DFT results

Task: estimate the r²SCAN with HSE06 band edges result for substitutional silicon on the nitrogen site in Mg3N2 [No. 206] (8a site, fractional coordinates 0, 0, 0, growth limit where the defect forms most readily) (remark: further charges may be stable).
Answer: formation energy at the VBM for charge state +3 -0.29 eV, formation energy at the VBM for charge state +2 2.27 eV, formation energy at the VBM for charge state +1 2.89 eV, formation energy at the VBM for charge state 0 4.50 eV and formation energy at the VBM for charge state -1 6.68 eV

Task: estimate the Meep, on r²SCAN result for gersdorffite (NiAsS) [No. 198].
Answer: WGP ER (λ = 248 nm) 26.7 dB and WGP transmission T (λ = 248 nm) 44 %

Q: What does HSE06 give for a substitutional Sb impurity (Ge or Si site) at the Ge-on-Si(111) interface (1.95 × 10¹⁴ atoms per square centimeter)?
A: The segregation energy from bulk Si is 0.03 eV, the segregation energy from bulk Ge is -0.24 eV and the partition energy ΔE_part (in Ge relative to in Si) is 0.27 eV.

Q: What does r²SCAN give for Hf4CuAlN2 [No. 187]?
A: The interband ε_2 at 3 eV is 15 and the interband ε_2 at 5 eV is 6.5.

Q: What does r²SCAN+rVV10 give for VMo2Se2S4 [No. 156]?
A: The heat of formation is -0.9 eV/atom.

Q: What does LDA give for the (010) surface of Sc2NiAs [Amm2] (5.5 Å film)?
A: The density of states within about 0.2 eV of the Fermi energy is 1.233 states/eV per atom.

Task: estimate the r²SCAN shifted to the HSE06 gap result for SrNb2S4 [No. 57].
Answer: calculated energy difference ΔE (absorption onset minus band gap) 0.63 eV, E_onset (direct absorption, α = 10/μm) 1.97 eV, direct-transition absorption coefficient α(589 nm) 18 per μm and photovoltaic efficiency limit of a 0.5 μm film from direct optical transitions 16.6 %

Task: estimate the r²SCAN+U result for Sr2UMoO6 [No. 14].
Answer: average volume per atom 14 Å³/atom

Task: estimate the r²SCAN result for Si(SeO3)2 [No. 14].
Answer: compression modulus 56 GPa

Experiment gives TiRh (P4/mmm) a volume of 14.60 Å³/atom (diffraction).
Task: estimate the PET-OMat-S (machine-learned potential) result for TiRh [P4/mmm].
Answer: average volume per atom 15 Å³/atom

Task: estimate the r²SCAN result for Ta3TiMn8Ga4 [No. 221] (remark: doubtful).
Answer: heat of formation -0.2 eV/atom

Q: What does r²SCAN give for HfIrPdGa [No. 119]?
A: The orbital-resolved DOS at E_F for Hf 5d (eV⁻¹ per Hf atom) is 0.20, the orbital-resolved DOS at E_F for Ir 5d (eV⁻¹ per Ir atom) is 0.12, the orbital-resolved DOS at E_F for Pd 4d (eV⁻¹ per Pd atom) is 0.12, the orbital-resolved DOS at E_F for Ga 4s (eV⁻¹ per Ga atom) is 0.009 and the orbital-resolved DOS at E_F for Ga 4p (eV⁻¹ per Ga atom) is 0.10.

Task: estimate the r²SCAN+rVV10 with HSE06 band edges result for I4/m Ga2Te5(101) on P-3m1 SrZn2As2(10-11).
Answer: valence band offset (Ga2Te5 relative to SrZn2As2) -1.14 eV and conduction band offset (Ga2Te5 relative to SrZn2As2) -0.729 eV

Q: What does r²SCAN+rVV10 give for P63/mmc Ru(0001) on R-3c LaAlO3(0001) (remark: this method failed a lab check: work of separation)?
A: The work of separation is 1.08 J/m^2.

Q: What does r²SCAN+rVV10 give for a Mo2N(001) [I41/amd]/BaZrO3(100) [Pm-3m] stack (remark: this method failed a lab check: work of separation)?
A: The work of separation is 2.96 J/m^2.

Task: estimate the r²SCAN result for La2Cu4SnGe3 [No. 115].
Answer: minimum copper–germanium bond distance d_min 2.41 Å, minimum copper–tin bond distance d_min 2.59 Å and minimum lanthanum–copper bond distance d_min 3.22 Å

Task: estimate the r²SCAN+rVV10 result for the (10-11) facet of Ba4Cr2US9 [No. 150] (BaS-terminated, with Cr beneath, from the bulk band edges).
Answer: surface ionisation energy 4.5 eV

Q: What does r²SCAN give for weberite Sr2Sb2O7?
A: The heat of formation is -2.3 eV/atom.

Q: What does r²SCAN+U give for Mn3O4F2 [No. 2]?
A: The average volume per atom is 10 Å³/atom.

Task: estimate the r²SCAN0 result for Mn3Ta2O8 [No. 88].
Answer: site-resolved spin magnetic moment of Mn 4.33 Bohr magnetons

Q: What does r²SCAN give for La2Mn3RhP4 [No. 115]?
A: The 11 component of the elastic stiffness tensor in Voigt notation is 165 GPa, the 12 component of the elastic stiffness tensor in Voigt notation is 47.5 GPa, the 13 component of the elastic stiffness tensor in Voigt notation is 64.3 GPa, the 33 component of the elastic stiffness tensor in Voigt notation is 74.8 GPa, the 44 component of the elastic stiffness tensor in Voigt notation is 31.2 GPa and the 66 component of the elastic stiffness tensor in Voigt notation is 45.7 GPa.

Task: estimate the r²SCAN result for ZrPdAs [No. 189].
Answer: V_zz(Zr) -3.45 ×10²¹ V/m², electric field gradient asymmetry η at the zirconium nucleus 0.11, size of the Zr NMR quadrupolar coupling C_Q 14.7 MHz and highest NQR transition frequency for Zr 4.39 MHz

Task: estimate the r²SCAN with HSE06 band edges result for Zn on Cd's site in CdZnS2 [Pna21] (in the growth that favours it most).
Answer: formation energy at the VBM for charge state +2 0.73 eV and formation energy at the VBM for charge state 0 0.10 eV

In the lab, LiI (Fm-3m) shows a bulk modulus of 17.26 GPa (NaCl structure, ultrasonic).
Task: estimate the r²SCAN result for LiI [No. 225].
Answer: compression modulus 21 GPa

Q: What does r²SCAN+rVV10 give for P-4m2 InGaP2(001) [zincblende (100)] on R-3m Ba2NF(10-14)?
A: The shortest nearest-neighbour distance across the interface is 1.85 Å.

Task: estimate the r²SCAN result for Mg4Sc5Ti3S16 [No. 166].
Answer: mass per unit volume 2.76 g/cm³, decomposition energy (negative if stable) 31 meV atom⁻¹ and E_coh per atom 5.03 eV/atom

Task: estimate the HSE06 result for substitutional germanium on the aluminum site in non-crystalline Al2SiO5 (site average) (remark: this method failed its lab check; a learned potential made the glass; HSE06 spreads holes too much in silica).
Answer: (+1/0) CTL above the VBM 3.72 eV, (+1/0) CTL below the CBM 2.02 eV, (0/−1) CTL above the VBM 3.23 eV, (0/−1) CTL below the CBM 2.51 eV, (+1/−1) CTL above the VBM 3.47 eV and (+1/−1) CTL below the CBM 2.26 eV

Task: estimate the r²SCAN result for La2Pd2Ag [No. 127].
Answer: shear modulus μ 20.7 GPa, Young modulus 56.7 GPa, Poisson ratio 0.37, mass per unit volume 8.21 g/cm³, bulk modulus of elasticity 72.4 GPa and Ranganathan–Ostoja-Starzewski anisotropy index 0.44

Q: What does r²SCAN give for the (10-14) facet of Cu3Cr8SnS16 [No. 160] (terminated by half a layer of Cr4S8, with CuSn, Cr4S8 and 2 Cu beneath and, on the other side, terminated by half a layer of Cr4S8, with 2 Cu, Cr4S8 and CuSn beneath)?
A: The average surface energy is 0.67 J/m^2 and the mean tensile surface stress averaged over in-plane directions is 0.9 N/m.

Task: estimate the r²SCAN+U result for the (10-1) facet of BaV3O8 [No. 11] (O-terminated, with V, O, 2 O and VO2 beneath).
Answer: occupied surface-state level above the bulk VBM 0.78 eV and mean in-plane tensile surface stress -0.2 N/m

Q: What does HSE06 give for Bi4Nb2O11 [No. 2]?
A: The calculated bandgap energy is 3.5 eV.

Task: estimate the r²SCAN result for Zr2ZnAs [P21/m].
Answer: shear modulus μ 76.9 GPa, Young modulus 193 GPa, Poisson ratio 0.25, mass per unit volume 7.22 g/cm³, bulk modulus of elasticity 129 GPa and Ranganathan–Ostoja-Starzewski anisotropy index 0.68